At the r2SCAN level, Ba2CeSnO6 (Fm-3m) shows a V/N of 15.7 A^3/atom.

At the EAM (force field) level, PtCo (P4/nmm, tetragonal) shows a V/N of 12.9 A^3/atom. Experimentally, PtCo (P4/mmm) has a volume of 13.34 Å³/atom (diffraction).

At the r2SCAN level, ordered Hg0.2Cd0.8O (I4/m, tetragonal) shows a V/N of 13.3 A^3/atom.

According to mBEEF, WAs (P63/mmc, hexagonal) has a V/N of 15.2 A^3/atom.